Simulation summary

formula	symmetry	system	functional	remark	result	measured
FeSb	Cmcm	-	DFT (r2SCAN)	-	ρ 7.99 g/cm^3; energy relative to competing phases 90 meV per atom; cohesive energy 3.52 eV per atom; D(E_F) 0.51 per eV per atom	FeSb (hexagonal, P63/mmc): density = 8.05 g/cm³ (X-ray diffraction)
VSnRbO₄	P3	-	r2SCAN+rVV10	-	cell volume per atom 19.9 A^3/atom	-
TaTlO₃	P4/nmm	-	DFT (r2SCAN)	-	magnetic moment per atom 0.00 μB/atom	-
Al₆Ga₂Fe₄Gd	Immm	transition: Curie	the spins' linear response (PBE+U, then classical Monte Carlo)	-	T_C from linear-response J_ij 244 K	-
LaLi₂Sb	Fm3̄m	-	DFT-PBE	-	heat of formation -0.52 eV per atom	-
BaB₂S₄	I422	temperature: 300	DFT (r2SCAN)	-	max. principal κ_L (300 K, BTE, r2SCAN) 20.48 W/(m K); direction-averaged phonon thermal conductivity of the isotopically pure crystal at 300 K from the Boltzmann transport equation with r2SCAN 9.18 W/(m K); four-phonon (4ph) share of scattering among the phonons responsible for heat transport at 300 K from the Peierls–Boltzmann equation in r2SCAN 7 %; phonon mean free path at 50% cumulative lattice thermal conductivity at 300 K (BTE, r2SCAN) 20.8 nm	-
NbKS₂	P6̄m2	-	hybrid DFT (HSE06)	-	theoretical smallest direct band-gap energy E_g,dir 1.57 eV	-
RuNa₂SbO₆	R3̄	-	DFT (r2SCAN)	-	theoretical smallest direct band-gap energy E_g,dir 1.08 eV	-
cubic rubidium triiodoplumbate	Pm3̄m	-	MACE-MPA-0+D3(BJ) (machine-learned potential)	-	bulk modulus B 18 GPa	-
zincblende magnesium monosulfide	-	compare: structure	BEEF-vdW against the same structure	-	energy above the lower-energy structure in the trial report (BEEF-vdW) -9 meV per atom	-
metallic rhodium	-	-	DFT-PBEsol	-	lattice parameter a 3.779 Å; ρ 12.66 g/cm^3; mean nearest-neighbor separation 2.672 Å; mean bond length at the Rh site for 12-fold coordination 2.672 Å	a = 3.803 Å (fcc), density = 12500 kg/m³ (293 K)
Mo₄NbHf	P4mm	-	DFT (r2SCAN)	-	ρ 10.81 g/cm^3; energy relative to competing phases 72 meV per atom; cohesive energy 5.95 eV per atom; D(E_F) 0.68 per eV per atom	-
ScZr₂B₆	R3̄m	-	DFT-PBEsol	-	theoretical band-gap energy 0.00 eV	-
GaAs:Zn (N_Zn = 10^18.8 cm⁻³, T_growth = 500 °C, anion share = 1)	-	-	VASP (PBEsol)	-	common logarithm of the number of holes per cubic centimeter 18.80; acceptor level above the valence band maximum 0.0212 eV; common logarithm of the compensating charge per cubic centimetre 14.49; chemical-potential supersaturation -0.515 eV	-
Ta₂EuB₆	Immm	-	DFT (r2SCAN)	-	site magnetic moment (max.) 6.68 μ_B; J_s 0.00 T; absolute DOS spin polarization at E_F 0.0 %; E(lowest non-FM order) − E(FM) -8 meV per magnetic atom	-
FeNa₂GeS₄	I4̄	-	DFT (r2SCAN)	-	ρ 2.73 g/cm^3; energy relative to competing phases 14 meV per atom; cohesive energy 3.69 eV per atom	-
TiVGe₂	Cmmm	on the lattice of HfTiGe2	r2SCAN+rVV10	-	theoretical band-gap energy 0.00 eV	-
InScS₃	R3̄	-	r2SCAN+rVV10	-	ρ 3.96 g/cm^3; energy relative to competing phases 31 meV per atom; cohesive energy 4.68 eV per atom	-
TaTi₃P₄	P3m1	-	DFT (r2SCAN)	-	theoretical band-gap energy 0.00 eV	-
W₂S₃Se	Pm	free-standing 2D crystal, 2 layers	vdW-DF	-	cleavage energy E_cl 0.31 J/m^2	-
AlBiO₃	R3m	-	DFT (r2SCAN)	-	clamped-ion dielectric permittivity ε(∞) 5.31; frequency of the lowest Γ-point optical mode 127 cm-1; maximum phonon frequency ω_max at Γ (with NAC) 694 cm-1; average frequency ω_avg of the polar lattice vibrations 143 cm-1	-
Al₄AsP₃	P4̄3m	-	DFT-PBEsol	doubtful	average high-frequency dielectric constant 8.605; mean phonon thermal conductivity κ_ph at a temperature of 300 K 45.60 W/(m K); average lattice thermal conductivity of the isotopically pure crystal at 300 K 45.60 W/(m K); n_∞ (orientational average) 2.933	-
HfZrN2	P4/mmm	-	PET-OMAD-S (machine-learned potential)	-	transverse sound velocity v_t of the polycrystalline aggregate 3.691 km/s; Debye temperature (elastic) 540.1 K	-
Zn₂Be₂Se₃Te	Pmm2	-	DFT-PBE	-	effective mass of electrons 0.18 m_e	-